Calculated properties

1. quadruple perovskite SrCu₃Ti₄O₁₂: r2SCAN mean on site force constant (Sr) 173 N/m, mean on site force constant (Cu) 193 N/m, mean on site force constant (Ti) 265 N/m, mean on site force constant (O) 191 N/m
2. CaIrO3-type MgGeO₃, +1% biaxial strain parallel to (001), zero out-of-plane strain: MN15 calculated smallest direct gap 6.884 eV; vs experiment: unstrained MgGeO3 (Pbca): optical gap = 5.68 eV (polycrystal, 295 K, diffuse reflectance)